First-principles data

Within DFT (r2SCAN), Au6 Pr3 Sn5 (space group Pmmn, #59) is found to have a V/N of 23.3 Å³/atom.
Within DFT (r2SCAN), Ba1 H8 Mg2 Os1 (space group P4₂/mmc, #131) is found to have a V/N of 11.1 Å³/atom. Experimentally, Ba1 H8 Mg2 Os1 (P42/mmc) has a volume of 11.25 Å³/atom (diffraction).